DFT results

At the DFT-r2SCAN level, GaCu2Sc in P63/mmc, No. 194 shows a gallium 4p occupation number per atom of 2.9 and an occupied Ga 4p band center relative to the Fermi level of -2.97 eV.

According to r2SCAN+rVV10, K6IBr3Cl2 in C2/m, No. 12 has a potassium 3p occupation number per atom of 6.0, a band center ε_3p − E_VBM of occupied K states of -11.77 eV, an iodine 5p occupation number per atom of 5.7, a band center ε_5p − E_VBM of occupied I states of -0.33 eV, a bromine 4p occupation number per atom of 5.8 and a band center ε_4p − E_VBM of occupied Br states of -0.80 eV.

According to DFT-HSE06, a F dopant on a N site paired with a Ge dopant on a Ga site in wurtzite GaN (remark: shallow levels aren't counted) has a highest stable q of 3 e and a most negative stable charge state of 1 e.

At the DFT-r2SCAN level, CaYCo4Ge4 in P4/mmm (remark: The state that began with all its spins parallel has lost its moments, and lies 10 meV per spin above this order in r2SCAN, which is far less than parallel spins do in the model. So its spins don't follow the model, and none of these values can be relied on) shows a mean atomic spin moment of cobalt including its induced spin density of 0.70 μB.

According to mBEEF, MoSnS2Se2 in C2/m, No. 12 (remark: doubtful: it includes the strain energy of another functional's geometry) has a formation enthalpy of -0.3 eV atom⁻¹.

According to DFT-PBEsol, Ta6Mo in I4/mmm has an average volume per atom of 17 Å^3/atom.

At the GFN1-xTB (tight binding) level, Nb2PtS6 in C2/m, No. 12 (ε_biax = -2.4% in the (001) plane) shows a mean density of states in a window of roughly ±0.2 eV centred on E_F of 0.264 states/eV per atom.

At the DFT-r2SCAN level, InAg8 in I4/mmm, No. 139 shows an ε_1 at 633 nm of -18 and an optical dielectric constant (imaginary part, 633 nm) of 2.9.

According to mBEEF, ordered AgBr0.25Cl0.75 in Amm2, No. 38 has an average volume per atom of 30 Å^3/atom.

At the r2SCAN+U level, VCa2O3 in Immm, No. 71 (absolute temperature 600 K) shows a cubic anharmonic force as a percentage of the harmonic force at classical thermal displacements of 22, a Γ_4ph as a percentage of Γ_total for heat-carrying phonons of 16 and a coherence contribution to lattice thermal conductivity in percent of 4.

According to DFT-r2SCAN, SnRhTcHf in F-43m, No. 216 has a ⟨q_Bader⟩(Hf) of 1.59 e, a ⟨q_Bader⟩(Tc) of -0.79 e, a ⟨q_Bader⟩(Rh) of -1.11 e and a ⟨q_Bader⟩(Sn) of 0.31 e.

At the r2SCAN+U level, Cr2CuO4 in I41/amd, No. 141 shows a bulk modulus B of 189 GPa. Experiment gives it a bulk modulus of 152 GPa (powder, 300 K, diamond-cell X-ray diffraction in helium).

At the DFT-r2SCAN level, In3Au4Ba2Sb in P-4m2, No. 115 shows a ⟨q_Bader⟩(Ba) of 1.34 e, a ⟨q_Bader⟩(Au) of -0.96 e, a ⟨q_Bader⟩(In) of 0.41 e and a ⟨q_Bader⟩(Sb) of -0.08 e.

At the PBEsol+SOC level, MnNiCu2 in I4/mmm shows a mean density of states in a window of roughly ±0.2 eV centred on E_F of 0.455 states/eV per atom, a maximum atom-resolved spin moment of 3.473 μB and a maximum on-site orbital magnetic moment (absolute value) of 0.025 μB.

At the RPA+ on HSE06's orbitals level, Sn_i diffusion in β-Si3N4 (charge state 0) (remark: this method missed its lab check) shows an E_mig for diffusion along [0 0 1] of 0.10 eV.

According to DFT-r2SCAN, Hf3SiO8 in P-43m has a c_V(298 K) of 0.304 J/(g K).

According to DFT-r2SCAN, W2Ba3O9 in R-3m, No. 166 (remark: has imaginary modes; without LO-TO splitting) has a top zone-centre optical mode of 868 cm-1.

According to DFT-r2SCAN, ScZrIrAg in F-43m has a wavelength of the reflectance dip of 440 nm and a dip reflectance of 31 %.

At the DFT-r2SCAN level, TcLaO4Br in C2/m, No. 12 shows an average volume per atom of 20 Å^3/atom.

At the DFT-PBEsol level, CaO6Br2 in C2/c (remark: without LO-TO splitting) shows a top zone-centre optical mode of 798 cm-1.

According to DFT-r2SCAN, Hf2MnIr in P4/mmm has a mean ε2 over 800–2500 nm (interband only, no Drude term) of 16.

According to DFT-r2SCAN, Al2Cu4TiMg in P4/mmm, No. 123 has an intensity reflection coefficient at 450 nm of 50 %, an intensity reflection coefficient at 550 nm of 49 %, an intensity reflection coefficient at 633 nm of 54 % and an intensity reflection coefficient at 650 nm of 55 %.

According to DFT-r2SCAN, GaMnSe3 in Pnma, No. 62 (absolute temperature 300 K) has a wavenumber below which modes carry 50% of the heat in a polycrystal with 100 nm grains of 51 cm-1 and a wavenumber below which modes carry 90% of the heat in a polycrystal with 100 nm grains of 99 cm-1.

At the DFT-r2SCAN level, LaBN2 in P-1 (at 600 K) shows a cubic anharmonic force as a percentage of the harmonic force at classical thermal displacements of 17, a Γ_4ph as a percentage of Γ_total for heat-carrying phonons of 9 and a coherence contribution to lattice thermal conductivity in percent of 19.

At the DFT-HSE06 level, antisite N on the Al sublattice in CuAu-ordered Ga0.5Al0.5N in P-4m2, No. 115 shows a (+1/+2) CTL above the VBM of 1.16 eV, a (+1/+2) CTL below the CBM of 3.01 eV, a (0/+1) CTL above the VBM of 2.21 eV, a (0/+1) CTL below the CBM of 1.96 eV, a (-1/0) CTL above the VBM of 2.62 eV and a (-1/0) CTL below the CBM of 1.55 eV.

At the HSE06 + spin-orbit coupling level, HfZr2Se6 in P-3m1 shows a thermoelectric power of the undoped crystal at 600 K of 54 μV K⁻¹ and a thermoelectric power of the undoped crystal at 900 K of 18 μV K⁻¹.

At the DFT-r2SCAN level, In8IrSc2 in P4/mmm, No. 123 shows a width of the energy range where the principal components of Re ε differ in sign of 0.00 eV and a mean ε2 over 800–2500 nm (interband only, no Drude term) of 38.

At the r2SCAN+rVV10 level, Tl3BiCl6 in P42/m shows a formation enthalpy of -1.3 eV atom⁻¹.

According to DFT-r2SCAN, Ni5Ti4Sc in P4/mmm, No. 123 has a first-neighbor distance r(Ti–Ni) of 2.49 angstrom and a first-neighbor distance r(Sc–Ni) of 2.86 angstrom.

At the r2SCAN with HSE06 band edges level, a Sn dopant on an In site in In2SrO4 in Pnma, No. 62 (Wyckoff 4c, x = 0.08, y = 0.25, z = 0.89, in the chemical potential limit that most favors the defect) (remark: further charges may be stable) shows a defect formation energy at the valence band maximum (q = +1) of -2.96 eV and a defect formation energy at the valence band maximum (q = 0) of 0.48 eV.

At the r2SCAN+rVV10 with HSE06 band edges level, a F dopant on an O site in CuAsO4 in C2/m, No. 12 (4i site at (0.15, 0, 0.59), in equilibrium with the host's decomposition products) (remark: further charges may be stable) shows a defect formation energy at the valence band maximum (q = +1) of -1.23 eV.

At the r2SCAN+rVV10 level, Fm-3m ScSb(100) on P63/mmc InGaO3(11-20) shows a minimum interfacial distance of 2.08 angstrom and an interface dipole (ID) of 0.57 eV.